Calculations on covellite copper(II) sulphide with B3LYP yield a theoretical band gap of 0.00 eV. With hybrid DFT (HSE06), we obtain for CdO2Sn in I-42d, no. 122 (at the lattice parameters of CdZnO2) a theoretical band gap of 0.00 eV. With GW (G0W0 from r²SCAN), we obtain for Se2Te in P21, no. 4 a theoretical band gap of 1.40 eV. Calculations on the (100) face of P2RhRuSr in I-4m2, no. 119 (5.9 Å slab) with r²SCAN+SOC yield a theoretical band gap of 0.00 eV. With hybrid DFT (HSE06), we obtain for AuCs3SSe in R3c, no. 161 a theoretical band gap of 2.94 eV. With HSEsol, we obtain for Au2Br2CsF4Rb in Cm, no. 8 a theoretical band gap of 2.24 eV. With hybrid DFT (HSE06), we obtain for Cd2Hg2SSe3 in Pm, no. 6 (at the lattice parameters of Mg2Hg2Se3S) a theoretical band gap of 0.86 eV. Calculations on Cd6S2SeTe3 in C2/m, no. 12 with hybrid DFT (HSE06) yield a theoretical band gap of 0.00 eV. With hybrid DFT (HSE06), we obtain for N7P3Pu2 in P21212, no. 18 a theoretical band gap of 2.70 eV. With DFT (r2SCAN), we obtain for Ba2NiRh3Sn4 in P-4m2, no. 115 a theoretical band gap of 0.00 eV. With DD-PBE0, we obtain for ordered Sc0.5Al0.5N in P3m1, no. 156 (uniaxially strained by -2.25% along [11-20], zero transverse strain) a theoretical band gap of 4.46 eV. With DFT (r2SCAN), we obtain for Remeika phase Ir4Nd3Sn13 in Pm-3n, no. 223 (remark: 4f levels left out) a theoretical band gap of 0.00 eV. With DFT (PBEsol), we obtain for Al3BiCd in P21/m, no. 11 a theoretical band gap of 0.00 eV. Calculations on F4GeMn in C2/c, no. 15 with DFT (r2SCAN) yield a theoretical band gap of 2.67 eV. With hybrid DFT (HSE06), we obtain for C12H13ClN2O3 in P21 a theoretical band gap of 4.26 eV. With DFT (r2SCAN), we obtain for BaP6Pt4 in C2/c, no. 15 a theoretical band gap of 0.71 eV. With hybrid DFT (HSE06), we obtain for SmPO4 in P21/c (remark: 4f levels left out) a theoretical band gap of 7.59 eV. Calculations on HgNpS5Sr2 in Cmc21, no. 36 with hybrid DFT (HSE06) yield a theoretical band gap of 1.86 eV. With DFT (r2SCAN), we obtain for F4Gd4LaO8Te2Y3 in P4mm, no. 99 a theoretical band gap of 1.84 eV. With r²SCAN50, we obtain for GeIBr in P3m1 (3 + 3 superlattice) a theoretical band gap of 4.09 eV. Calculations on ordered CdSe0.8Te0.2 in R3m, no. 160 ((11-20) biaxial strain, ε = -0.5%) with hybrid DFT (HSE06) yield a theoretical band gap of 0.90 eV. When CdSe0.8Te0.2 (alloy, P63mc) is measured, the band gap is 1.56 eV (film, optical absorption). With r²SCAN+rVV10, we obtain for In4N2PAs in I-4 (-1.5% biaxial strain in the (001) plane) (remark: doubtful: the gap is so narrow that the bands may be crossed or inverted) a theoretical band gap of 0.07 eV. With HSE12s, we obtain for Co6ZnGaPb4 in P6/mmm (remark: doubtful: the cell isn't fully relaxed) a theoretical band gap of 0.00 eV. With hybrid DFT (HSE06), we obtain for CoHf3Sb2Ti3 in P-62m, no. 189 (at the lattice parameters of Hf3Zr3CoSb2) a theoretical band gap of 0.00 eV. With hybrid DFT (HSE06), we obtain for Bi2HgO4 in C2/m, no. 12 a theoretical band gap of 3.17 eV. With PBEsol+DMFT, we obtain for MoReSe4 in P-6m2, no. 187 a theoretical band gap of 0.00 eV. With DFT (r2SCAN), we obtain for GaGe3Nb5 in P63/mcm, no. 193 a theoretical band gap of 0.00 eV. Calculations on Ga4In3Sb7 in R3m, no. 160 with vdW-DF-C09 yield a theoretical band gap of 0.00 eV. Calculations on boron nitride (BN) in F-43m, no. 216 with r²SCAN+rVV10 yield a theoretical band gap of 4.95 eV. Experimentally, it has a band gap of 6.1 eV (cubic, single crystal, indirect, absorption onset, reflectance and transmittance). With GW (G0W0 from r²SCAN), we obtain for orthorhombic molybdic anhydride a theoretical band gap of 3.64 eV. When it is measured, the band gap is 2.8 eV (powder, diffuse reflectance). With DFT (r2SCAN), we obtain for silver chromium diselenide (AgCrSe2) in R-3m, no. 166 a theoretical band gap of 0.42 eV. Experiment gives AgCrSe2 (ordered layered phase, R3m) a band gap of 0.5 eV (single crystal, optical conductivity from reflectivity). Calculations on KLaRbTe4Y in P2/m, no. 10 ((001) biaxial strain, ε = +0.8%) with r²SCAN+SOC yield a theoretical band gap of 1.63 eV.